Task: estimate the r2SCAN+rVV10 result for C13H9BCl3N (P-1).
Answer: electrons per atom (filled shells, N 2p) 3.5, band centre from the valence band top (filled shells, N 2p) -5.96 eV, electrons per atom (filled shells, Cl 3p) 5.3 and band centre from the valence band top (filled shells, Cl 3p) -2.28 eV

Q: What does r2SCAN+rVV10 give for NdPd4H4 (I4/m) (remark: 4f moments left out)?
A: The net magnetic moment is 0.00 μB/atom.

Q: What does r²SCAN give for the (100) face of BaSrNb4O12 (P4/mmm) (a half layer of O termination above BaNb2O2, from the bulk band edges)?
A: The surface electron affinity is 4.75 eV.

Task: estimate the r²SCAN result for AgCd2AlS4 (I-42m).
Answer: rms displacement at 298 K (Ag, c) 0.183 Å, rms displacement at 298 K (Ag, perpendicular to c) 0.163 Å, rms displacement at 298 K (Cd, c) 0.133 Å, rms displacement at 298 K (Cd, perpendicular to c) 0.128 Å, rms displacement at 298 K (Al, c) 0.100 Å and rms displacement at 298 K (Al, perpendicular to c) 0.103 Å

Task: estimate the r²SCAN result for Ca2ZrSnO6 (R3) (T/K = 600).
Answer: cubic forces at classical thermal displacements percent of harmonic 21, four phonon percent of heat carrying phonons scattering 9 and tunnelling percent of conductivity 18

Q: What does r2SCAN+rVV10 give for the (0001) face of InSb3Se6 (R3m)?
A: The surface energy is 0.16 J/m2.

Q: What does PET-MAD-S 1.6 (machine-learned potential) give for BaRuO3 (P63mc) (+1.5% biaxial strain in the (10-10) plane)?
A: The volume is 15.0 Å³/atom.
In the lab, unstrained BaRuO3 (R-3m) shows a volume of 13.78 Å³/atom (diffraction).

Task: estimate the r²SCAN result for ZnHfN2 (I41/amd).
Answer: cohesive energy with spin-orbit coupling 5.38 eV/atom

Task: estimate the r²SCAN result for TbRhIn5 (P4/mmm).
Answer: bulk modulus 80 GPa

Task: estimate the the bands' velocities (r2SCAN, with PBEsol's spin-orbit correction) result for HfSiSe (P4/nmm).
Answer: plasma energy in r2SCAN, with any correction for spin-orbit coupling 3.00 eV

Q: What does MACE-MPA-0 (machine-learned potential) give for AuAgPd2In (R3m) (remark: without LO-TO splitting)?
A: The highest zone-center phonon frequency is 175 cm-1.

Q: What does r2SCAN+U give for the (100) face of La5V2O12 (C2) (2 La termination above 4 O, from the bulk band edges)?
A: The surface electron affinity is 1.13 eV.

Q: What does HSE06 give for ZnB2C8N8 (P-3m1)?
A: The calculated least direct gap is 7.49 eV and the calculated band gap with spin-orbit coupling is 7.33 eV.

Q: What does r²SCAN give for BaLaMg4Pt2 (Amm2)?
A: The plasma frequency is 3.13 eV, the rms Fermi velocity is 3.99 ×10⁵ m/s, the resistivity times mean free path is 21.8 ×10⁻¹⁶ Ω m², the lowest plasma frequency is 2.36 eV, the highest plasma frequency is 3.89 eV and the resistivity times mean free path along best axis is 14.6 ×10⁻¹⁶ Ω m².

Task: estimate the r2SCAN+U shifted to the HSE06 gap result for SrGe2VO7 (C2).
Answer: onset of direct absorption at 1 per μm 3.35 eV, calculated onset above band gap 0.07 eV, onset of direct absorption at 10 per μm 3.44 eV, direct absorption at 589 nm 0.00 per μm and efficiency of an ideal solar cell 0.5 μm thick by direct absorption 1.3 %

Task: estimate the r2SCAN+rVV10 result for a nanosheet of CrSCl (P3m1) (1L).
Answer: cleavage energy 0.27 J/m2

Task: estimate the PBEsol result for Ga2Se2Te (I41md) (+0.5% isotropic strain within the (100) plane).
Answer: hole mass (harmonic mean over directions) 0.390 m_e, energy relative to the unstrained cell 0.113 meV/atom and mean in-plane stress, positive in tension 0.253 GPa

Task: estimate the r2SCAN+rVV10 with HSE06 band edges result for tetragonal potassium tetrachloropalladate(II) (001) covered by rock-salt potassium iodide (100).
Answer: valence offset (film less substrate) 1.59 eV and conduction offset (film less substrate) 3.26 eV

Task: estimate the PBEsol+U result for Cr2O3 (R-3c).
Answer: static dielectric constant 11.2
In the lab, it shows a static permittivity of 11.9.

Q: What does r²SCAN give for MoN2 (P63/mmc)?
A: The formation energy is -0.41 eV/atom.

Task: estimate the r²SCAN result for LaScNi2Sn2 (P-3m1).
Answer: quadrupole coupling size (Sc) 7.96 MHz, highest NQR line (Sc) 1.70 MHz, field gradient Vzz (Ni) 2.57 ×10²¹ V/m², field gradient's asymmetry (Ni) 0.00, quadrupole coupling size (Ni) 10.1 MHz and highest NQR line (Ni) 5.03 MHz

Task: estimate the r²SCAN result for the (0001) face of Ti5Ga4 (P63/mcm) (Ti2Ga termination above Ti3Ga3).
Answer: work function 3.46 eV

Q: What does PBEsol give for Co4Mn2GaSi (P4/mmm) (1/1 superlattice)?
A: The density of states within about 0.4 eV of the Fermi level is 0.459 states/eV per atom, the spin polarisation near the Fermi level is 70.84 % and the largest spin moment on one atom is 2.934 μB.

Q: What does r²SCAN give for CaNi4B4 (P42/n)?
A: The states at the Fermi level is 0.44 per eV per atom.